intermetallic Mg3Sn2 (R-3c)
functional: r2SCAN
mean interband ε2 from 800 to 2500 nm: 13

Hg3ZnSe3Te (Pmm2)
functional: WC
remark: doubtful: it includes the strain energy of another functional's geometry
energy of formation: -0.28 eV/atom

Ba2GeSbSe5 (Cmc21)
functional: r2SCAN+rVV10
states at the Fermi level: 0.075 per eV per atom

juangodoyite Na2Cu(CO3)2
functional: r2SCAN
energy above hull: 0.0 meV/atom
cohesive energy: 5.07 eV/atom
density: 3.01 g/cm³
experimental value: density 2.984 g/cm³ (juangodoyite, powder, calculated from X-ray cell)

KCl(110)/CsICl2(01-12) junction, fit 2
functional: r2SCAN+rVV10 with HSE06 band edges
valence offset (film less substrate): -1.08 eV
conduction offset (film less substrate): 2.30 eV

SnRuSbO6 (P42nm)
functional: r2SCAN shifted to the HSE06 gap
refractive index at 589 nm (across c): 2.32
refractive index at 589 nm (along c): 2.70

PdAgAu4 (P-1)
functional: r2SCAN
energy of formation: -0.07 eV/atom

intermetallic CaMg6Y2 (P6/mmm)
functional: MACE-MPA-0 (machine-learned potential)
remark: without LO-TO splitting
top optical phonon: 231 cm-1

calcium palladium gold germanide CaPdAuGe (P4/nmm)
functional: r2SCAN
computed band gap with spin-orbit coupling: 0.00 eV

Yb3SiO (Pnma)
functional: r2SCAN
resistivity times mean free path along worst axis: 126 ×10⁻¹⁶ Ω m²

vanadium cobalt nickel silicide VCoNiSi3 (R3m), +1.5% strain applied along the [1-100] axis
functional: WC
remark: doubtful: the gap is so narrow that the bands may be crossed or inverted
computed band gap: 0.02 eV

monoclinic WO3 (P21/c), S on O's site, site 4e at 0.22 0.04 0.51
functional: r2SCAN with HSE06 band edges
remark: further charges may be stable
zero phonon line (hole capture at charge 0): 1.97 eV
relaxation energy (hole capture at charge 0): 1.06 eV
mean phonon energy (hole capture at charge 0): 56 meV
lower bound on the Huang Rhys factor (hole capture at charge 0): 18.9
classical barrier to nonradiative capture (hole capture at charge 0): 0.19 eV
emission peak if radiative (hole capture at charge 0): 0.91 eV

K3Tl3MnO8 (R-3m)
functional: r2SCAN
nearest neighbours (Mn–O): 1.95 Å
nearest neighbours (Tl–O): 2.26 Å
nearest neighbours (K–O): 2.70 Å

tin platinum sulfide SnPtS4 (Imma)
functional: PET-OMat-S (machine-learned potential)
energy of formation: -0.40 eV/atom

LaHBrF (R-3m)
functional: PBEsol, at the ground state's structure
estimated depth of Ce³⁺'s 5d level below the conduction band: 0.46 eV

rubidium sodium iridium chloride Rb2NaIrCl6 (P-3m1), (11-20)-oriented surface, slab thickness = 14.0 Å
functional: r2SCAN
surface energy: 0.18 J/m2

barium indium vanadium oxide Ba2InV3O11 (P21/c)
functional: r2SCAN + SOC
valence spin splitting: 0.00 meV
valence spin splitting coefficient α: 0.00 eV Å
conduction spin splitting: 0.00 meV
conduction spin splitting coefficient α: 0.00 eV Å

NbNiPd6 (Fmmm)
functional: r2SCAN
bulk modulus: 197 GPa

Mg3ZnO4 (Cmmm), O vacancy, site 4h at 0.25 0 0.5
functional: r2SCAN with HSE06 band edges
remark: further charges may be stable
zero phonon line (hole capture at charge +1): 2.70 eV
relaxation energy (hole capture at charge +1): 1.04 eV
mean phonon energy (hole capture at charge +1): 57 meV
lower bound on the Huang Rhys factor (hole capture at charge +1): 18.3
classical barrier to nonradiative capture (hole capture at charge +1): 0.66 eV
emission peak if radiative (hole capture at charge +1): 1.65 eV

Ga2Te5 (C2/m)
functional: MACE-MPA-0 (machine-learned potential)
remark: doubtful: it relaxed to a cell whose proportions differ from the given one's by over 8%
bulk modulus: 29 GPa

AlPS4 (P-42c)
functional: r2SCAN+rVV10
volume: 24.1 Å³/atom
experimental value: AlPS4 (P222): volume 23.99 Å³/atom (diffraction)

CdSnP2(110)/NdPdBi(110) stack
functional: r2SCAN+rVV10
work of separation: 1.31 J/m²
shortest distance across: 2.39 Å
interface dipole: 1.13 eV

beta-SrCN2, under 2 GPa pressure
functional: PBEsol
mean electron mass: 0.58 m_e

Ni3Ag2Cu2 (C2/m)
functional: PET-OMat-S (machine-learned potential)
shear modulus (Hill average): 46.77 GPa
Young's modulus (Hill average): 126.7 GPa
Poisson's ratio (Hill average): 0.354
longitudinal speed of sound in a polycrystal: 4.672 km/s
transverse speed of sound in a polycrystal: 2.219 km/s
elastic Debye temperature: 316.4 K